{"compound": "Ba₂Sr₂BiSbO", "space_group": "I4mm", "method": "r²SCAN shifted to the HSE06 gap + spin-orbit coupling", "refractive index at 589 nm (E ⊥ c)": 3.35, "refractive index for 589 nm light polarised parallel to the c-axis": 3.52}
{"compound": "polar orthorhombic ZrO₂", "system": "La-on-Zr substitution", "method": "HSE", "zero-phonon line energy E_ZPL for capture of an electron by the defect with charge 0 [eV]": 4.79, "lattice relaxation energy for electron capture by the 0 charge state [eV]": 1.51, "mean phonon energy ħω for electron capture at q = 0 [meV]": 72, "HR factor S, lower limit (e⁻ capture, charge state 0)": 21.1, "classical CC-diagram barrier to nonradiative electron trapping by a defect of charge 0 [eV]": 1.78, "emission maximum assuming radiative electron capture by a center of charge 0 [eV]": 3.28}
{"compound": "As2Te2S", "space_group": "C2/m", "method": "rev-vdW-DF2", "formation energy from the elements [eV/atom]": -0.06}
{"compound": "Sr₂SnO₂Se₂", "space_group": "C2/m", "method": "r²SCAN", "⟨q_Bader⟩(Sr) [e]": 1.58, "⟨q_Bader⟩(Sn) [e]": 1.93, "⟨q_Bader⟩(O) [e]": -1.35, "⟨q_Bader⟩(Se) [e]": -1.19}
{"compound": "Y5SiTe4", "space_group": "I4/m", "method": "r²SCAN+rVV10", "shear modulus of elasticity [GPa]": 36.2, "Young's modulus (Y) [GPa]": 91.8, "Poisson's ratio (μ)": 0.27, "ρ [g/cm³]": 5.78, "bulk modulus B [GPa]": 65.7, "universal anisotropy": 1.3}
{"compound": "IrPd₂Zn₅", "space_group": "I4/mmm", "method": "r²SCAN", "principal component of the electric field gradient at the palladium site [×10²¹ V/m²]": 7.97, "palladium electric field gradient (EFG) asymmetry parameter": 0.00, "absolute value of the nuclear quadrupole coupling constant of palladium [MHz]": 127, "highest Pd NQR frequency [MHz]": 38.2}
{"compound": "Ba₂Mg₃In₄", "space_group": "Cmce", "method": "r²SCAN", "principal component of the electric field gradient at the barium site [×10²¹ V/m²]": -2.23, "barium electric field gradient (EFG) asymmetry parameter": 0.31, "absolute value of the nuclear quadrupole coupling constant of barium [MHz]": 12.7, "highest Ba NQR frequency [MHz]": 6.46}
{"compound": "TiNbIrPt", "space_group": "Pmmm", "system": "Ir-193 Moessbauer spectrometry", "method": "r²SCAN", "Ir IS vs. Ir metal [mm/s]": 1.08}
{"compound": "Zr2W2C3", "space_group": "C2/m", "method": "r²SCAN", "ε_2 at 3 eV excluding the intraband (Drude) term": 16, "ε_2 at 5 eV excluding the intraband (Drude) term": 10}
{"compound": "Nb₃Mo₃Al₂", "space_group": "Pmm2", "method": "r²SCAN", "formation energy from the elements [eV/atom]": -0.25}
{"compound": "Sc₅MgAl₃", "space_group": "P6₃/mcm", "method": "r²SCAN", "density of states at the Fermi level [per eV per atom]": 0.71}
{"compound": "Al₃P₂Sb", "space_group": "I4̄m2", "system": "cell parameters taken from Al₃P₂As", "method": "HSE", "theoretical VBM–CBM gap [eV]": 1.48}
{"compound": "BaCeO₂Cl", "space_group": "P4mm", "method": "r²SCAN+U", "electron effective mass in the ab plane [m_0]": 0.67, "m_e*[001] [m_0]": 0.73}
{"compound": "Gd2Si2O7", "space_group": "P-1", "method": "an estimate of Ce³⁺'s light (r²SCAN+U ΔSCF and a learned potential's force constants)", "estimated Stokes shift of the Ce³⁺ emission [eV]": 0.33, "est. emission FWHM per band (Ce³⁺ doublet, 300 K) [meV]": 234}
{"compound": "Ga₄Ru₃O₁₂", "space_group": "P2₁/c", "method": "r²SCAN", "theoretical VBM–CBM gap [eV]": 0.00}
{"compound": "Pm-3m CuAu3(110) on P63cm YInO3(11-20)", "method": "r²SCAN+rVV10", "minimum atom–atom distance between film and substrate [Å]": 1.96, "interfacial dipole energy [eV]": 0.95}
{"compound": "stannite Cu₂ZnGeSe₄", "space_group": "I4̄2m", "method": "r²SCAN", "remark": "may be too low, without LO-TO splitting", "highest phonon frequency ω_max [1/cm]": 277}
{"compound": "Ca₅Au₆In", "space_group": "Immm", "method": "r²SCAN", "ε_2 at 0.5 eV excluding the intraband (Drude) term": 107, "ε_2 at 0.75 eV excluding the intraband (Drude) term": 65, "ε_2 at 1 eV excluding the intraband (Drude) term": 38, "ε_2 at 1.25 eV excluding the intraband (Drude) term": 22, "ε_2 at 1.5 eV excluding the intraband (Drude) term": 15, "ε_2 at 2 eV excluding the intraband (Drude) term": 9.0}
{"compound": "Sc₂VFe₃", "space_group": "P6₃/mmc", "method": "r²SCAN", "unscreened intraband plasma energy [eV]": 2.95, "minimum unscreened plasma energy over polarizations [eV]": 2.66, "lowest volume plasmon energy E_p [eV]": 15.25, "plasmonic figure of merit −ε′/ε″ at 633 nm": 0.00, "percentage of solar radiation absorbed by an opaque slab [%]": 42, "fraction of daylight transmitted by a 10-nm-thick film [%]": 23}
{"compound": "KZnPuTe₃", "space_group": "Cmcm", "method": "r²SCAN+rVV10", "opposite-spin valence band edge below the VBM [eV]": 0.67, "width of the fully spin-polarized energy window above the CBM [eV]": 1.09}
{"compound": "YSi on InGaP2(001)", "method": "r²SCAN", "γ_int [J/m²]": -1.41}
{"compound": "YAsTe", "space_group": "Pnma", "system": "+1.5% shear strain between [001] and [100]", "method": "r²SCAN", "remark": "doubtful: the cells may differ in a second way, such as a distortion that only some of them made, so their differences needn't come from the stated change", "strain-induced change in total energy [meV atom⁻¹]": 0.566, "shear stress [GPa]": -0.049}
{"compound": "Fm-3m NbN(100) on Pm-3m Ca3SnO(100)", "method": "r²SCAN+rVV10", "remark": "this method failed a lab check: work of separation", "work per unit area to separate the interface into two free surfaces [J/m²]": 1.09}
{"compound": "BaRh₂GeP(101)", "space_group": "I4mm", "system": "top layer a half-occupied layer of Ba, then Rh", "method": "r²SCAN", "WF [eV]": 2.78}